Tables give the first ionisation energy of promethium as 5.58 eV. The first ionisation energy of samarium is 5.64 eV. The first ionisation energy of the europium atom is 5.67 eV. Gadolinium's first ionisation energy is 6.15 eV. For terbium, the first ionisation energy is 5.86 eV. Dysprosium has a first ionisation energy of 5.94 eV. The first ionisation energy of the holmium atom is 6.02 eV. The first ionisation energy of erbium is 6.11 eV. The measured first ionisation energy of thulium is 6.18 eV. In the gas phase, ytterbium has a first ionisation energy of 6.25 eV as a free atom.